Simulation summary

## pyrochlore La2Zr2O7(110) covered by cubic LaRu2(110)
r²SCAN+rVV10 results
remark: this method failed a lab check: work of separation
work of separation: 1.34 J/m²

## trigonal BaY2Se3 (P-3m1)
r²SCAN+rVV10 results
mean Bader basin volume (Ba): 27.6 Å³
mean Bader basin volume (Y): 16.3 Å³
mean Bader basin volume (Se): 33.7 Å³

## tetragonal AlSbSeCl4 (I-4)
r²SCAN+rVV10 results
mean Bader charge (Al): 2.46 e
mean Bader charge (Sb): 1.25 e
mean Bader charge (Se): -0.54 e
mean Bader charge (Cl): -0.79 e

## tetragonal YTi2Ga4 (I4/mmm)
r2SCAN results
Curie Weiss temperature: 269 K

## rhombohedral Ac2H4Te (R-3m)
HSE06 results
calculated least direct gap: 3.41 eV
calculated band gap with spin-orbit coupling: 2.93 eV
calculated least direct gap with spin-orbit coupling: 3.13 eV

## HfTiAs (Cmm2), 2 + 2 superlattice
PBEsol results
volume: 17 Å³/atom

## hexagonal PbCdSSe (P63mc), at the lattice parameters of HgCdSSe
PBEsol results
calculated band gap: 0.5 eV

## tetragonal Rh4PtIn5 (P4/mmm)
r2SCAN results
interband ε2 (3 eV): 10
interband ε2 (5 eV): 8.4

## monoclinic Ru5Rh (C2/m), (001) in-plane biaxial strain of -1.2%
PBEsol results
volume: 13 Å³/atom

## BiInO4 (Cmmm)
r²SCAN+rVV10 results
formation energy: -1.4 eV/atom

## rhombohedral Ca2Pt3O8 (R-3m)
HSE06 results
electronic permittivity: 4.74
refractive index: 2.18
birefringence: 0.492
reflectance below the gap: 0.137
electronic polarisability: 22.8 Å³ per formula unit

## monoclinic TaNbV2GeSi (Pm)
PET-OMat-S (machine-learned potential) results
bulk modulus: 186 GPa

## cubic ordered MgSe0.75S0.25 (Pm-3m), free carriers (electrons)
r²SCAN + spin-orbit coupling results
Seebeck coefficient at 300 K (doping 1e+18 per cm³): -349 μV/K
Seebeck coefficient at 300 K (doping 1e+19 per cm³): -167 μV/K
Seebeck coefficient at 300 K (doping 1e+20 per cm³): -77 μV/K

## tetragonal Li2ReF6 (P42/mnm)
r2SCAN results
hole mass (in the ab plane): 6.9 m_e

## rhombohedral Pd2PtAg2 (R-3m)
r2SCAN results
unscreened plasma energy of free electrons: 6.10 eV
least unscreened plasma energy over polarisations: 5.34 eV
plasmonic quality −ε1/ε2 at 633 nm: 0.88
sunlight absorbed by an opaque piece: 27 %
daylight through a 10 nm film: 26 %
width of hyperbolic range: 0.00 eV

## orthorhombic Be3N2 (Cmc21)
r²SCANh results
calculated least direct gap: 4.22 eV
density: 1.76 g/cm³
energy above competing phases: 228 meV/atom
observed: Be3N2 (Ia-3): band gap = 3.8 eV (film, ellipsometry); Be3N2 (α, cubic, Ia-3): density = 2.71 g/cm³ (theoretical)

## Hf2ZrRh4Si4 (Immm)
r2SCAN results
electrons per atom (filled shells, Hf 5d): 3.0
band centre from the Fermi level (filled shells, Hf 5d): -3.03 eV
electrons per atom (filled shells, Zr 4d): 3.1
band centre from the Fermi level (filled shells, Zr 4d): -2.39 eV
electrons per atom (filled shells, Rh 4d): 8.3
band centre from the Fermi level (filled shells, Rh 4d): -3.28 eV

## rhombohedral Sc5Ga2C3 (R-3m)
MACE-MPA-0 (machine-learned potential) results
shear modulus (Hill average): 52.51 GPa
Young's modulus (Hill average): 129.2 GPa
elastic constant C11: 165.4 GPa
elastic constant C12: 59.38 GPa
elastic constant C13: 39.01 GPa
elastic constant C33: 125.3 GPa

## orthorhombic PrPt (Pnma)
HSEsol results
formation energy: -1.2 eV/atom
observed: PrPt (Cmcm): formation enthalpy = -206.9 kJ/mol, or -1.072 eV/atom (298 K, high temperature calorimetry)

## Ga2SeS2 (Cc)
r2SCAN results
remark: signs depend on the cell's orientation
piezoelectric stress coefficient (e11): 0.19 C/m²
piezoelectric stress coefficient (e12): 0.10 C/m²
piezoelectric stress coefficient (e13): -0.10 C/m²
piezoelectric stress coefficient (e15): 0.08 C/m²
piezoelectric stress coefficient (e24): 0.12 C/m²
piezoelectric stress coefficient (e26): 0.03 C/m²

## Tm contact to ZnS(001)
r2SCAN results
interface energy: -3.97 J/m²

## TiW3 (Fm-3m), neutral Ti vacancy, 32-atom cell
r²SCAN+SOC results
density of states within about 0.4 eV of the Fermi level: 0.765 states/eV per atom

## Cd4HgZnTe6 (P3m1), +2% uniaxial strain along [0001]
PET-OMat-S (machine-learned potential) results
energy relative to the unstrained cell: 2.454 meV/atom
uniaxial stress, positive in tension: 1.099 GPa

## rhombohedral MgPd6Au8 (R-3)
r2SCAN results
resistivity times mean free path along worst axis: 20.2 ×10⁻¹⁶ Ω m²